Computed values

formula  symmetry  experiment  theory  volume [Å³ per atom]
TaW  No. 166  -  r2SCAN  17.6
Na₃NpO₄  No. 69  volume = 13.41 Å³/atom (298 K, diffraction)  r2SCAN+U  13.2
Ta₂NbGe₆  No. 21  -  r2SCAN+rVV10  16.1
BaPd₂S₄  No. 11  -  r2SCAN  22.4